When W5Mo6Al [Immm] is calculated with r2SCAN meta-GGA, the shortest W–Mo bond length is 2.70 Å and the shortest Mo–Al bond length is 2.75 Å. When Y2Se2S [Immm] is calculated with r²SCAN+rVV10, the B/G is 1.79, the speed of longitudinal sound waves is 4.46 km s⁻¹, the transverse speed of sound is 2.52 km s⁻¹, the mean sound velocity vm is 2.80 km s⁻¹, the characteristic Debye temperature Θ is 277 K and the minimum lattice thermal conductivity is 0.58 W/m-K. We ran r2SCAN meta-GGA on cubic RuAl₁₂ [Im3̄] and found that its Fermi-level density of states is 0.26 per eV per atom. We ran MACE-MPA-0+D3(BJ) (machine-learned potential) on rhombohedral Ag₃AsO₃ [R3c] (biaxial ε∥ = +0.75%, (0001) plane) and found that its V/N is 14 Å^3/atom. We ran N12-SX on a (001)-oriented surface of monoclinic cadmium metagermanate [C2/c] (film thickness 10.5 Å) and found that its theoretical E_gap is 3.0 eV. When monoclinic C₈H₆CuN₈ [C2/c] is calculated with r²SCAN+rVV10 shifted to the HSE06 gap, the n(0) is 1.69, the electronic contribution to the dielectric constant is 2.86, the index of refraction at 589 nm is 1.72, the birefringence in the long-wavelength limit is 0.143, the birefringence Δn at 589 nm is 0.151 and the Abbe value is 31. When tetragonal Sr₁₀FeRu₄O₂₀ [I4/m] is calculated with r²SCAN+U, the shortest Ru–O bond length is 1.92 Å, the shortest Fe–O bond length is 1.98 Å and the shortest Sr–O bond length is 2.44 Å. We ran r2SCAN meta-GGA on hexagonal Zr₃CoGa₅ [P6̄2m] and found that its average Bader volume per Zr atom is 15.1 Å³, its average Bader volume per Co atom is 15.1 Å³ and its average Bader volume per Ga atom is 17.9 Å³. We ran r2SCAN meta-GGA on tetragonal Sr₂ScPt₄Sn₃ [P4̄m2] and found that its Bader partial charge averaged over Sr sites is 1.43 e, its Bader partial charge averaged over Sc sites is 1.57 e, its Bader partial charge averaged over Pt sites is -1.41 e and its Bader partial charge averaged over Sn sites is 0.40 e. We ran r²SCAN+U on tetragonal LaMnO₄ [I4₁/amd] and found that its averaged La self-IFC is 188 N/m, its averaged Mn self-IFC is 676 N/m and its averaged O self-IFC is 214 N/m. We ran mBEEF on monoclinic ordered K₀.₂₅Na₀.₂₅Li₀.₅BeSb₀.₇₅P₀.₂₅ [Cm] (remark: doubtful: it includes the strain energy of another functional's geometry) and found that its formation energy per atom is -0.3 eV atom⁻¹. When Ti2FePdPt2Al2 [P-4m2] is calculated with r2SCAN meta-GGA, the shortest Ti–Fe bond length is 2.63 Å, the shortest Ti–Pt bond length is 2.63 Å, the shortest Fe–Al bond length is 2.65 Å, the shortest Pt–Al bond length is 2.65 Å and the shortest Pd–Al bond length is 2.67 Å. When V2NbMoC3 [R3m] is calculated with r2SCAN meta-GGA, the density ρ is 7.165 g/cm3, the average nearest-neighbour interatomic distance is 2.087 Å, the cell parameter a is 2.990 Å, the lattice constant c is 29.35 Å and the mean first-shell distance at the V site is 2.068 Å. When hexagonal BaSb [P6̄2m] is calculated with r²SCAN + spin-orbit coupling (remark: The undoped crystal's own electrons and holes change the coefficient by 10 μV/K or more up to 10¹⁹ per cm³ at 600 K and up to 10²⁰ at 900 K, and the second set's often at heavier doping and lower temperature too. Those values, of which some even have their sign reversed, hang on the gap, and on giving electrons and holes the same relaxation time. r2SCAN usually makes a gap too narrow. HSE06 gives these bands a gap of 0.50 eV), the ni(300 K) is 4.5e+16 per cm³, the ni(600 K) is 2.5e+18 per cm³ and the ni(900 K) is 1.4e+19 per cm³. We ran r2SCAN meta-GGA on Cm2MoN4 [Fddd] and found that its E(VB) − E(VB−1) in the spin channel of the valence-band maximum is 0.00 eV. We ran RPA@r²SCAN on trigonal TaSnS₂Se₂ [P3̄m1] (remark: doubtful: it includes the strain energy of another functional's geometry) and found that its formation energy per atom is -0.7 eV atom⁻¹. We ran PBEsol on HSE06 bands + spin-orbit coupling on positive charge carriers (holes) in monoclinic zirconium triselenide [P2₁/m] and found that its μ_drift (300 K) is 65 cm²/(V s), its density-of-states-weighted mobility at 300 K is 68 cm²/(V s), its diffusivity D (T = 300 K) is 1.7 cm²/s, its carrier momentum relaxation time τm at T = 300 K is 22 fs, its percentage of resistivity due to acoustic-phonon scattering, rounded to the nearest 5 percent is 5 and its 300 K effective mass for conductivity calculations is 0.60 m_e. When cubic Co₃AuN [Pm3̄m] is calculated with r2SCAN meta-GGA, the shortest Co–N bond length is 1.91 Å and the shortest Co–Au bond length is 2.70 Å. We ran r²SCAN+U+rVV10 on monoclinic Na₂WCl₆ [P2₁/c] and found that its electron occupation of the 5d subshell per tungsten atom is 4.2, its electron occupation of the 3p subshell per chlorine atom is 5.5 and its mean energy of the filled chlorine 3p states measured from the valence band edge is -2.47 eV. We ran r²SCAN+U on trigonal BaFeIrO₆ [P312] and found that its N(EF) with SOC is 0.16 per eV per atom. We ran r2SCAN meta-GGA on Sc4Mg5Ag2 [P2/m] and found that its V/N is 22 Å^3/atom. When orthorhombic La₂PdPt [Amm2] is calculated with r2SCAN meta-GGA, the Fermi-level density of states is 0.73 per eV per atom. When rhombohedral Sc₈SbAs₃Te₄ [R3̄m] is calculated with r2SCAN meta-GGA, the unscreened free-carrier plasma energy ħω_p is 3.19 eV, the lowest principal unscreened plasma frequency is 2.43 eV, the energy of the lowest-lying plasmon is 16.73 eV, the αs (opaque sample) is 62 %, the daylight transmittance of a 10 nm film is 44 % and the spectral extent of optical hyperbolicity is 0.20 eV. We ran r2SCAN meta-GGA on hexagonal ScHfB₄ [P6/mmm] and found that its L* is 69, its redness (a*) is 0.00, its color parameter b* is -8 and its CIE 1976 a,b chroma is 8. When Co2Ni3Ag [P4/mmm] (+0.75% biaxial strain in the (001) plane) is calculated with DFT (PBEsol), the V/N is 12 Å^3/atom. When trigonal Pd₂AgGa₂ [P3̄m1] is calculated with PBEsol+SOC, the density of states N(E) averaged over approximately EF ± 0.2 eV is 0.359 states/eV per atom. We ran r2SCAN meta-GGA on monoclinic silver diphosphide [P2₁/c] (biaxial ε∥ = -1%, (100) plane) and found that its lowest ω_opt(Γ) (< 0 if imaginary) is 53.07 1/cm, its orientation-averaged phonon thermal conductivity at 300 K is 1.293 W/m-K and its directionally averaged lattice thermal conductivity at 300 K without isotope scattering is 1.294 W/m-K. Experimentally, unstrained AgP2 (P21/c) has a thermal conductivity of 1.2 W/(m K) (polycrystal, 295 K, less the electrons' part, lattice part of the measured thermal conductivity). We ran HSE06+D3 on hexagonal sodium telluride [P6₃/mmc] and found that its net spin moment is 0.0 μB/atom. When C17H14N2O4 [P-1] is calculated with HSE06 hybrid DFT, the theoretical E_gap is 3.1 eV. When tetragonal Ti₃Co₅B₂ [P4/mbm] is calculated with r2SCAN meta-GGA, the Weiss temperature is 170 K. When double perovskite Ba₂ZnMoO₆ is calculated with r2SCAN meta-GGA, the density ρ is 6.62 g/cm3, the formation energy with respect to competing phases is -7 meV atom⁻¹ and the E_coh is 5.40 eV atom⁻¹. We ran r2SCAN meta-GGA on triclinic Ca₂AgZnF₈ [P1̄] and found that its net spin moment is 0.1 μB/atom.